First-principles data

* Zr2HfC2 in Immm, no. 71: r2SCAN meta-GGA reflectivity for light of wavelength 450 nm 36 %, reflectivity for light of wavelength 550 nm 41 %, reflectivity for light of wavelength 633 nm 47 %, reflectivity for light of wavelength 650 nm 47 %
* Ca3PbTe4 in Pmmm: r²SCAN+rVV10 electron density-of-states effective mass 0.89 m_e, CB effective density of states at 300 K 2.1e+19 cm^-3, energy offset of the second conduction band from the first 0.39 eV, hole mass 0.22 m_e, hole DOS effective mass 0.75 m_e, valence band effective density of states Nv at 300 K 1.6e+19 cm^-3
* ScPmS3 in Pnma, no. 62: r2SCAN meta-GGA promethium 5d occupation number per atom 1.7, scandium 3d occupation number per atom 1.6, sulfur 3p occupation number per atom 4.8, normalized first moment of the occupied S 3p projected density of states about the VBM -2.12 eV
* C9H18N4O5 in P2_1, no. 4: r²SCAN+rVV10 shortest H–O bond length 0.99 Å, shortest H–N bond length 1.03 Å, shortest C–H bond length 1.08 Å, shortest C–O bond length 1.23 Å, shortest C–N bond length 1.32 Å, shortest C–C bond length 1.37 Å
* tetragonal TiSb2(110)/tetragonal NdOCl(001) interface: r²SCAN+rVV10 (remark: this method failed a lab check: work of separation) W_sep 0.37 J m-2
* C10H4N4S4 in P2_1/c, no. 14: r²SCAN+rVV10 shifted to the HSE06 gap principal refractive index at 589 nm (34° from a) 2.23, refractive index at 589 nm at 46° to the c axis 2.71, refractive index n along [010] at λ = 589 nm 3.31
* Ag2Lu2Sr3O5Se2 in I4/mmm, no. 139: DFT (PBEsol) (remark: without LO-TO splitting) maximum zone-center phonon frequency (no LO-TO splitting) 706 cm-1
* matlockite-type SrClF in P4/nmm, no. 129, Sr_i, in the growth that favours it most: r²SCAN with HSE06 band edges (remark: further charges may be stable) formation energy E_f of the defect with charge +2 for a Fermi level at the top of the valence band -5.74 eV, formation energy E_f of the defect with charge +1 for a Fermi level at the top of the valence band 0.01 eV, formation energy E_f of the defect with charge 0 for a Fermi level at the top of the valence band 6.61 eV
* wurtzite GaN in P6_3mc, no. 186, Mn_Ga: r²SCAN with HSE06 band edges zero-phonon line (ZPL) for electron capture at q = +1 1.84 eV, structural relaxation energy after a defect of charge +1 captures an electron 0.65 eV, ⟨ħω⟩ (e⁻ capture, initial q = +1) 77 meV, Eem (radiative e⁻ capture, initial charge +1) 1.19 eV
* pseudowollastonite-type BaGeO3, electrons as charge carriers: HSE06 + SOC thermoelectric power (TEP) at 600 K with doping of 1e+18 per cubic centimetre -481 uV/K, thermoelectric power (TEP) at 600 K with doping of 1e+19 per cubic centimetre -286 uV/K, thermoelectric power (TEP) at 600 K with doping of 1e+20 per cubic centimetre -116 uV/K
* Ga3In3P4As2 in C222, no. 21, 2 + 2 superlattice: GFN1-xTB (tight binding) average volume per atom 24.4 Å³/atom
* AlMgLa in P6_3mc, no. 186: r2SCAN meta-GGA ε2 at 3 eV excluding the intraband (Drude) term 7.5, ε2 at 5 eV excluding the intraband (Drude) term 7.0
* U2PN2 in P-3m1, no. 164: r2SCAN meta-GGA mean Bader effective charge QB of U 2.17 e, mean Bader effective charge QB of P -1.33 e, mean Bader effective charge QB of N -1.50 e
* MoK2O4 in C2/m, no. 12: r2SCAN meta-GGA Froehlich coupling parameter of the electron polaron 9.65, hole–LO-phonon Fröhlich coupling αh 10.1, ⟨ħω_LO⟩ 31 meV
* CsICl2 in R-3m, no. 166: HSE06 hybrid DFT average volume per atom 37.8 Å³/atom; vs experiment: volume = 35.27 Å³/atom (diffraction)
* ZnWN2 in P63mc: PET-OMat-S (machine-learned potential) average volume per atom 10.8 Å³/atom
* Mn2HgRb3Cl9 in P-3m1, no. 164: r²SCAN+U+rVV10 Mn spin moment magnitude (with SOC) 4.44 μ_B
* Hf2N in Pnnm, neutral H interstitial, 24-atom cell, N-rich: HSE06 hybrid DFT (remark: doubtful: it includes the strain energy of another functional's geometry) formation enthalpy -0.51 eV
* GaIn6As3Sb4 in Cm, no. 8, at 4 GPa: HSE06 hybrid DFT calculated Eg^dir 0.478 eV
* La2Sn2O7 in Fd-3m: r2SCAN meta-GGA position of the strongest infrared absorption band 343 cm-1, maximum IR mode intensity 4736 km/mol, total integrated IR intensity 8960 km/mol, highest longitudinal-optic (LO) polar mode frequency 649 cm-1
* Sn2BO3Br in P321: r2SCAN meta-GGA softest optical mode frequency at q = 0 (negative if unstable) 62.32 cm-1, κl,avg (300 K) 1.100 W m-1 K-1, in-plane (⊥ c) lattice thermal conductivity at 300 K 1.268 W m-1 K-1, c-axis κ_lat at 300 K 0.764 W m-1 K-1, mean phonon thermal conductivity κph at 300 K, excluding phonon-isotope scattering 1.133 W m-1 K-1
* AuCuSe4 in P2_1/m, no. 11, O_Se, site 4f at 0.1 0.5 0.31, in the growth that favours it most: r²SCAN with HSE06 band edges defect formation energy at mid-gap 1.23 eV
* Sr4AsI5 in C2/m: r²SCAN+rVV10 distance to the convex hull 11 meV/atom, cohesive energy of the solid 3.67 eV atom⁻¹, calculated density 4.29 g cm⁻³, ΔEf with SOC -1.842 eV atom⁻¹
* Ti6Ga2C in P-62m: MACE-MPA-0 (machine-learned potential) K0 123 GPa